non-crystalline Al<sub>25.8</sub>Hf<sub>10.2</sub>La<sub>1.9</sub>O<sub>62</sub> by r²SCAN+rVV10 (remark: a learned potential made the glass) → harmonic heat capacity at 500 K 0.563 J/g·K, harmonic heat capacity at 600 K 0.589 J/g·K
CoSbF<sub>6</sub> [P-1] by r²SCAN+U+rVV10 → ρ 4.33 g/cc, ΔE vs. competing phases 57 meV per atom
TaSn<sub>2</sub> [Fddd] by DFT-r2SCAN → avg. Im ε<sub>inter</sub> for λ from 800 to 2500 nm 34
VMnP [P-62m] by DFT-r2SCAN → closest Mn–P contact distance 2.29 Å, closest V–P contact distance 2.50 Å
NbV<sub>3</sub>O<sub>10</sub> [P-4m2] by r²SCAN+rVV10 (remark: has imaginary modes; without LO-TO splitting) → highest phonon wavenumber at q = 0 (without LO–TO splitting) 983 cm-1
LaIr<sub>4</sub>Ge<sub>6</sub> [I-42m] by DFT-r2SCAN → unscreened Drude plasma frequency ħω_p 2.85 eV, lowest of the three principal unscreened plasma energies 0.59 eV, lowest bulk plasmon energy 17.44 eV, fraction of incident sunlight absorbed by an opaque specimen 55 %, T<sub>vis</sub> of a 10 nm film 25 %, spectral width of the indefinite-permittivity range 0.02 eV
Co<sub>2</sub>NiPd [P4/nmm] by DFT-r2SCAN → K<sub>0</sub> 202 GPa
ordered Ga<sub>0.5</sub>Al<sub>1.5</sub>O<sub>3</sub> [Cm] by DFT-r2SCAN → calculated band gap 4.58 eV; vs experimental value: Ga0.5Al1.5O3 (alloy, R-3c): band gap 7.88 eV (film, XPS energy-loss onset)
SrMg<sub>3</sub>In<sub>4</sub> [P4/mmm] by DFT-r2SCAN → average Bader volume per Sr atom 19.7 Å^3, average Bader volume per Mg atom 9.5 Å^3, average Bader volume per In atom 38.4 Å^3
MgTa2O6 [P42/mnm] by RS-DDH → calculated band gap 4.91 eV; vs experimental value: band gap 4.28 eV (absorption edge in optical transmission)
lanthanum monosulfide (100) on top of SrZn<sub>2</sub>As<sub>2</sub>(10-11) by r²SCAN+rVV10 → closest atomic contact across the interface 2.59 Å, interfacial dipole energy -0.93 eV
NiSi<sub>3</sub>P<sub>4</sub> [I-42m], neutral silicon vacancy by DFT-r2SCAN → M<sub>tot</sub>(with vacancy) − M<sub>tot</sub>(pristine) 0.00 μ_B
SrTaAsO<sub>6</sub> [P312], electrons by r²SCAN + spin-orbit coupling → 300 K Seebeck coefficient when doped to 1e+18 carriers per cubic centimeter -456 μV/K, 300 K Seebeck coefficient when doped to 1e+19 carriers per cubic centimeter -262 μV/K, 300 K Seebeck coefficient when doped to 1e+20 carriers per cubic centimeter -100 μV/K, 300 K Seebeck coefficient when doped to 1e+21 carriers per cubic centimeter -29 μV/K
Ti2Se [C2/m] by DFT-r2SCAN → ω<sub>p</sub> 1.20 eV, v<sub>F</sub>,rms 1.34 ×10⁵ m/s, product of electrical resistivity ρ and carrier mean free path λ 49.7 ×10⁻¹⁶ Ω m², minimum plasma energy ħω_p 0.83 eV, plasma frequency along the direction where it is highest 1.50 eV, ρλ along the most favorable axis 34.4 ×10⁻¹⁶ Ω m²
La<sub>2</sub>Pt<sub>3</sub>Ga<sub>4</sub>Sn [P-4m2] by DFT-r2SCAN → closest Pt–Ga contact distance 2.45 Å, closest Ga–Sn contact distance 2.70 Å, closest La–Ga contact distance 3.32 Å
CsRbAuSb [P2<sub>1</sub>/m], using the CsRbAgSb cell parameters by DFT-r2SCAN (remark: doubtful) → average high-frequency dielectric constant 6.399, directionally averaged long-wavelength refractive index 2.530
Pr<sub>4</sub>NS<sub>3</sub>Cl<sub>3</sub> [P6<sub>3</sub>mc], at T = 300 K by DFT-r2SCAN → cubic force at classical thermal amplitudes (% of harmonic) 16, four-phonon percentage of the total scattering rate of heat-carrying phonons 28, percentage contribution of tunneling to thermal conductivity 40
DyCuSn [P63/mmc], electrons by r²SCAN + spin-orbit coupling (remark: The undoped crystal's own electrons and holes change the coefficient by 10 μV/K or more up to 10²¹ per cm³ at 300 K, up to 10²¹ at 600 K and up to 10²¹ at 900 K, and the second set's often at heavier doping and lower temperature too. Those values hang on the overlap, and on giving electrons and holes the same relaxation time. r2SCAN can close a real gap. In the DFT code and without spin-orbit coupling, HSE06 gives these bands no gap) → maximum S²σ/τ at room temperature 0.21 ×10¹⁰ W/(m K² s), maximum S²σ/τ at 600 K 1.2 ×10¹⁰ W/(m K² s), maximum S²σ/τ at 900 K 3.8 ×10¹⁰ W/(m K² s)
EuScO3 [Pnma] by r²SCAN shifted to the HSE06 gap → RI (long-wavelength limit) 2.08, electronic contribution to the dielectric constant 4.33, index of refraction at 589 nm 2.17, optical birefringence (λ → ∞) 0.038, Δn(589 nm) 0.068, Abbe no. 13
fluorite-type holmium dihydride, (100) surface, Ho termination above 2 H by DFT-r2SCAN → electron work function 3.91 eV
CuMgMn<sub>3</sub>O<sub>8</sub> [Cm] by r²SCAN+U → closest Mn–O contact distance 1.84 Å, closest Mg–O contact distance 1.93 Å, closest Cu–O contact distance 1.97 Å
CaGeSe<sub>2</sub> [P2<sub>1</sub>/m] by r²SCAN+rVV10 → average Bader volume per Ca atom 13.6 Å^3, average Bader volume per Ge atom 19.5 Å^3, average Bader volume per Se atom 32.7 Å^3
ordered In<sub>2.5</sub>Al<sub>0.5</sub>Cl<sub>4</sub> [F-43m] by r²SCAN+rVV10 → energy above the convex hull 65 meV per atom, crystal binding energy relative to isolated atoms 3.16 eV atom⁻¹, ρ 3.09 g/cc
Sc2VON2 [Immm] by DFT-r2SCAN → formation energy from the elements -2.30 eV atom⁻¹